C₃H₉ClSi in P2₁/m, no. 11
functional: HSE06+D3
volume: 11.2 Å^3/atom
expt.: volume = 11.72 Å³/atom (157 K, diffraction)

intermetallic ScIrRhAl in I-4m2, no. 119
functional: MACE-MPA-0 (machine-learned potential)
volume: 15.2 Å^3/atom

LiHg₂TlTe₄ (lithium mercury thallium telluride) in I-42m, no. 121
functional: SevenNet-0+D3(BJ) (machine-learned potential)
volume: 33.8 Å^3/atom

intermetallic Sr₈PtAgAu₂ in P2/m, no. 10
functional: r2SCAN
volume: 41.2 Å^3/atom

Mn2N in P63/mmc, +3.6% biaxial strain in the (0001) plane
functional: vdW-DF
volume: 9.6 Å^3/atom

Sr₂CuO₃ (strontium copper oxide) in Immm, no. 71
functional: LDA
volume: 13.8 Å^3/atom
expt.: volume = 14.54 Å³/atom (diffraction)

Na₂PbHgCl₆ (sodium lead mercury chloride) in R3, no. 146, +0.75% axial strain in the [1-100] direction
functional: LDA
volume: 24.5 Å^3/atom

Fr₂Ga₂As₂O in C2/m, no. 12
functional: PBEsol
volume: 26.7 Å^3/atom

CsHF₃ in P2₁/c, no. 14
functional: r2SCAN
volume: 19.1 Å^3/atom

ScGaAl₂N₄ (scandium gallium aluminum nitride) in Pm, no. 6
functional: PBEsol
volume: 11.5 Å^3/atom

MoW3Te8 in P-6m2
functional: rVV10
volume: 28.9 Å^3/atom

Sr3NiPtO6 in R-3c
functional: r2SCAN+U
volume: 13.5 Å^3/atom

CaPtAl in Pnma
functional: r2SCAN
volume: 19.9 Å^3/atom
expt.: volume = 19.82 Å³/atom (293 K, diffraction)

Sr₂N₂Cl in C2/c, no. 15
functional: r2SCAN
volume: 20.0 Å^3/atom

Rb5NpO6 in C2/m
functional: r2SCAN
volume: 20.5 Å^3/atom

Li₃₁Mg₇Mn₆N₂₆ (lithium magnesium manganese nitride) in P1, no. 1
functional: r2SCANh
volume: 9.9 Å^3/atom

CdSiP2 in I-42d, -0.75% biaxial strain in the (001) plane
functional: MACE-MPA-0 (machine-learned potential)
volume: 21.9 Å^3/atom

GaAl4P5 in Cmc21
functional: r2SCAN+rVV10
volume: 20.4 Å^3/atom

intermetallic TiNi₁₄Sn in P4/mmm, no. 123
functional: r2SCAN
volume: 11.3 Å^3/atom

intermetallic Ca₃Rh₂Bi₃ in Cmcm, no. 63
functional: r2SCAN+rVV10
volume: 25.1 Å^3/atom

BaSnF₆ (barium tin fluoride) in R-3m, no. 166, +1% axial strain in the [11-20] direction
functional: PBEsol+D3
volume: 15.1 Å^3/atom

BaSrBiSbO₆ in R3, no. 146
functional: PET-OMat-S (machine-learned potential)
volume: 15.8 Å^3/atom

L12 TiPt₃ in Pm-3m, no. 221
functional: r2SCAN
volume: 15.1 Å^3/atom
expt.: volume = 14.80 Å³/atom (diffraction)

intermetallic Sr₄AuZn₃ in Pmm2, no. 25, -2% biaxial strain parallel to (001)
functional: PET-MAD-S 1.6 (machine-learned potential)
volume: 30.7 Å^3/atom

Sr₅Sn₂Ge (strontium tin germanide) in I4/mcm, no. 140
functional: r2SCAN
volume: 35.3 Å^3/atom

Sc₂In₂AlN₅ (scandium indium aluminum nitride) in R-3m, no. 166
functional: SOGGA
volume: 11.1 Å^3/atom

TaGe₂ (tantalum germanide) in I4/mmm, no. 139
functional: LDA
volume: 15.5 Å^3/atom
expt.: TaGe2 (P6222): volume = 15.79 Å³/atom (diffraction)

Hg3GeTe2F6 in P-3m1
functional: r2SCAN+rVV10
volume: 19.7 Å^3/atom

intermetallic Lu₄Au₃Li in P4/mmm, no. 123
functional: HSE12s
volume: 22.6 Å^3/atom

AgRa₂ReS₆ (silver radium rhenium sulfide) in Fm-3m, no. 225
functional: PET-MAD-S 1.6 (machine-learned potential)
volume: 24.8 Å^3/atom

SrCa2MoN4 in Pbca
functional: r2SCAN
volume: 16.5 Å^3/atom

LaCu₂O₄ (lanthanum copper oxide) in C2/m, no. 12
functional: r2SCAN+U
volume: 13.2 Å^3/atom